Simulation summary

| formula | space group | system | method | remark | result | measured |
|---|---|---|---|---|---|---|
| LaSiP₃ | P2₁/c | - | r²SCAN | - | 50 K vibrational entropy 12.0 J/(mol K); 100 K vibrational entropy 40.0 J/(mol K); 200 K vibrational entropy 92.5 J/(mol K); 298 K vibrational entropy 132.5 J/(mol K); 600 K vibrational entropy 213.0 J/(mol K); 1000 K vibrational entropy 275.0 J/(mol K) | - |
| CuNi₅Fe₂ | I4/mmm | - | r²SCAN | - | hull distance 35 meV atom⁻¹; atomization energy per atom 4.64 eV/atom; density of states at the Fermi level 0.46 per eV per atom; bare electronic specific heat coefficient γ 8.72 mJ/(mol K²); ρ 8.86 g cm⁻³ | - |
| glassy Al₇₅Y₁₃.₃Ni₁₁.₇ | - | - | r²SCAN | a learned potential made the glass | density of states at the Fermi level 0.38 per eV per atom; Sommerfeld parameter γ without mass enhancement 1.08 ×10⁻⁴ k_B/K per atom | - |
| ScYO₃ | R3c | - | PBEsol | - | entropy at 298.15 K 93.85 J/(mol K) | - |
| Al₂Ag₂Sr | I4/mmm | - | r²SCAN | - | hull distance 58 meV atom⁻¹; atomization energy per atom 3.18 eV/atom; density of states at the Fermi level 0.48 per eV per atom; bare electronic specific heat coefficient γ 5.70 mJ/(mol K²); ρ 5.32 g cm⁻³ | - |
| ordered Hg₀.₂₅Cd₀.₇₅S | P4̄3m | - | r2SCAN+rVV10 | - | heat capacity C_v at 50 K 18.8 J/(mol K); heat capacity C_v at 100 K 30.8 J/(mol K); heat capacity C_v at 200 K 42.8 J/(mol K); heat capacity C_v at 298 K 46.4 J/(mol K); heat capacity C_v at 600 K 49.0 J/(mol K); heat capacity C_v at 1000 K 49.6 J/(mol K) | - |
| Sn₄Zr₅ | P6₃/mcm | - | r²SCAN | - | hull distance 0.0 meV atom⁻¹; atomization energy per atom 5.26 eV/atom; density of states at the Fermi level 0.48 per eV per atom; bare electronic specific heat coefficient γ 10.17 mJ/(mol K²); ρ 7.69 g cm⁻³; SOC-corrected formation energy -0.652 eV/atom | - |
| Cu₈NiCa₃ | R3̄m | - | r²SCAN | - | hull distance 8 meV atom⁻¹; atomization energy per atom 3.61 eV/atom; density of states at the Fermi level 0.46 per eV per atom; bare electronic specific heat coefficient γ 13.2 mJ/(mol K²); ρ 6.11 g cm⁻³ | - |
| InNiGd | P6̄2m | - | r²SCAN | - | hull distance 0.0 meV atom⁻¹; atomization energy per atom 4.20 eV/atom; density of states at the Fermi level 0.61 per eV per atom; bare electronic specific heat coefficient γ 4.29 mJ/(mol K²); ρ 8.98 g cm⁻³ | - |
| 2H-NbS₂ | P6₃/mmc | +6.75% shear strain between [1-100] and [0001] | PBEsol+DMFT | - | Sommerfeld constant 7.809 mJ/(mol K²) | NbS2 (P63/mmc): Sommerfeld coefficient = 18.39 mJ/(mol K²) (below 10 K, from the heat capacity, on a polycrystal) |
| RuLaAsO (100) surface | P4/nmm | 8.2 Å film | PBEsol+DMFT | - | Sommerfeld constant 3.852 mJ/(mol K²) | - |
| LaSr₂Si₆ | P6/mmm | - | r²SCAN | - | hull distance 62 meV atom⁻¹; atomization energy per atom 4.41 eV/atom; density of states at the Fermi level 0.53 per eV per atom; bare electronic specific heat coefficient γ 11.25 mJ/(mol K²); ρ 3.98 g cm⁻³ | - |